{"formula": "tetragonal NaBiWO4(SO4)", "sg": "I-4", "xc": "r²SCAN shifted to the HSE06 gap", "lowest photon energy with direct absorption coefficient α_dir ≥ 1 μm⁻¹ [eV]": 5.23, "theoretical absorption onset relative to the band gap [eV]": 0.02, "lowest photon energy with direct absorption coefficient α_dir ≥ 10 μm⁻¹ [eV]": 5.30, "coefficient of direct absorption for 589 nm light [per μm]": 0.00, "ideal solar cell efficiency for a 0.5 μm thick absorber with direct absorption only [%]": 0.0}
{"formula": "(11-20) rhombohedral Sc4IrCoNi2 surface", "sg": "R-3m", "case": "11.1 Å thick film", "xc": "r2SCAN", "vacuum work function [eV]": 3.84}
{"formula": "monoclinic Be2ZnSe3", "sg": "Cc", "case": "(001) biaxial strain, ε = +3.6%", "xc": "PET-OMat-S (machine-learned potential)", "cell volume per atom [Å³/atom]": 20.4}
{"formula": "orthorhombic Ga3AsSb2", "sg": "Pmm2", "case": "neutral vacant Sb site (VSb) (site 2 of 3), calculated in a cell of 24 atoms", "xc": "OFR2", "remark": "doubtful", "total magnetic moment per cell [μ_B]": 0.446, "largest atomic spin magnetic moment [μ_B]": 0.055}
{"formula": "monoclinic MgIrO4", "sg": "P2/c", "xc": "r2SCAN", "incompressibility [GPa]": 152}
{"formula": "ZrV2Ga4", "sg": "I4/mmm", "xc": "r2SCAN", "zirconium electric field gradient (V_zz) [×10²¹ V/m²]": 7.02, "asymmetry parameter η of the Zr EFG tensor": 0.00, "unsigned quadrupole coupling constant (QCC) of Zr [MHz]": 29.9, "highest nuclear quadrupole resonance frequency of zirconium [MHz]": 8.96, "vanadium electric field gradient (V_zz) [×10²¹ V/m²]": -4.17, "asymmetry parameter η of the V EFG tensor": 0.00}
{"formula": "tetragonal Y2Ni4InSn3", "sg": "P-4m2", "xc": "r2SCAN", "Y 4d PDOS at E_F (states/eV/Y atom)": 0.76, "Ni 3d PDOS at E_F (states/eV/Ni atom)": 0.61, "In 5s PDOS at E_F (states/eV/In atom)": 0.038, "In 5p PDOS at E_F (states/eV/In atom)": 0.34, "Sn 5s PDOS at E_F (states/eV/Sn atom)": 0.034, "Sn 5p PDOS at E_F (states/eV/Sn atom)": 0.37}
{"formula": "monoclinic Sn5Se6", "sg": "C2/m", "xc": "Ziman's formula (on r²SCAN's electron-phonon coupling, with PBEsol's spin-orbit correction)", "r2SCAN phonon-limited temperature coefficient of resistivity α at 300 K with any correction for spin-orbit coupling [% per K]": 0.342}
{"formula": "trigonal Sr3Al2NpO9", "sg": "P-3m1", "xc": "r2SCAN", "electron DOS effective mass [mₑ]": 22, "effective conduction band density of states (300 K) [cm^-3]": 2.5e+21, "separation between the lowest conduction band and the next one of the same spin [eV]": 0.00, "hole effective mass [mₑ]": 2.0, "m*_DOS,h [mₑ]": 1.9, "effective density of states at the valence band edge at 300 K [cm^-3]": 6.6e+19}
{"formula": "orthorhombic Ca6Pd5Pt", "sg": "Cmmm", "xc": "r2SCAN", "unscreened free-carrier plasma energy ħω_p [eV]": 3.86, "lowest plasmon energy ħω_pl [eV]": 9.90, "−Re(ε)/Im(ε) at a wavelength of 633 nm": 1.3, "solar absorptance α_s (opaque) [%]": 31, "visible light transmission (VLT) through a 10 nm film [%]": 46, "spectral width of the hyperbolic regime [eV]": 0.00}
{"formula": "Zn(0001) on ZrO2(001) (tetragonal zirconia structure)", "xc": "r²SCAN+rVV10", "remark": "this method failed a lab check: a work of adhesion's change between two substrates", "ideal work of separation [J m-2]": 0.47, "W_ad (capped at 2γ_metal) [J m-2]": 0.47, "θ_c [°]": 101}
{"formula": "ScSbSe3", "sg": "Pnma", "xc": "HSE06", "theoretical minimum direct energy gap [eV]": 1.72}
{"formula": "(100) cubic Zr3TaN4 surface", "sg": "Pm-3m", "xc": "r2SCAN", "surface formation energy [J m-2]": 1.56}
{"formula": "Tl6SI2Cl2", "sg": "C2/m", "xc": "r²SCAN+rVV10", "closest Tl–S contact distance [Å]": 2.85, "closest Tl–Cl contact distance [Å]": 3.03, "closest Tl–I contact distance [Å]": 3.30}
{"formula": "rhombohedral VNbC2", "sg": "R-3m", "xc": "LDA", "cell volume per atom [Å³/atom]": 9.8}
{"formula": "tetragonal Sr2FeSnO6", "sg": "P4/mmm", "xc": "r²SCAN+U", "magnetic moment per atom [μB/atom]": 0.40}
{"formula": "cubic CoPtAs", "sg": "F-43m", "case": "at the lattice parameters of CoNiAs", "xc": "rSCAN", "magnetic moment per atom [μB/atom]": 0.13}
{"formula": "tetragonal Mg5In2Ga", "sg": "I4/mmm", "xc": "PET-OMAD-S (machine-learned potential)", "C44 [GPa]": 19.64, "Poisson's ratio (Hill)": 0.310, "isotropic aggregate V_P [km/s]": 4.004, "aggregate shear-wave velocity V_S [km/s]": 2.101, "Debye temperature from elastic constants [K]": 252.4}
{"formula": "trigonal EuZnIO6", "sg": "P312", "xc": "r²SCAN shifted to the HSE06 gap", "lowest photon energy with direct absorption coefficient α_dir ≥ 1 μm⁻¹ [eV]": 2.75, "theoretical absorption onset relative to the band gap [eV]": 0.07, "lowest photon energy with direct absorption coefficient α_dir ≥ 10 μm⁻¹ [eV]": 2.77, "coefficient of direct absorption for 589 nm light [per μm]": 0.00, "ideal solar cell efficiency for a 0.5 μm thick absorber with direct absorption only [%]": 7.7}
{"formula": "2H-tungsten disulfide", "case": "complex formed by H at an interstitial site and Re at the W position (H_i–Re_W)", "xc": "HSE06", "total magnetisation (charge state +2) [μ_B]": 0, "total magnetisation (charge state 0) [μ_B]": 0}
{"formula": "LiRuO3", "sg": "R-3c", "case": "(11-20) surface, 10.1 Å film", "xc": "PBEsol", "surface formation energy [J m-2]": 1.16}
{"formula": "tetragonal La2Sn5Ge", "sg": "I4mm", "xc": "r2SCAN", "cell volume per atom [Å³/atom]": 27.1}
{"formula": "tetragonal CaCuIn6", "sg": "P4/mmm", "xc": "r2SCAN", "Ca 3d PDOS at E_F (states/eV/Ca atom)": 0.23, "Cu 3d PDOS at E_F (states/eV/Cu atom)": 0.058, "In 5s PDOS at E_F (states/eV/In atom)": 0.081, "In 5p PDOS at E_F (states/eV/In atom)": 0.25}
{"formula": "SnO", "sg": "Pmn21", "xc": "r²SCAN+rVV10", "shear modulus G [GPa]": 15.3, "tensile modulus [GPa]": 36.9, "Poisson's coefficient ν": 0.21, "density ρ [g/cm3]": 5.88, "inverse volume compressibility [GPa]": 16.8, "universal elastic anisotropy (A_U)": 4.6, "experimental value": "SnO (P4/nmm): bulk modulus 35 GPa (powder, energy-dispersive X-ray diffraction under pressure); SnO (cubic or tetragonal): density 6.446 g/cm³"}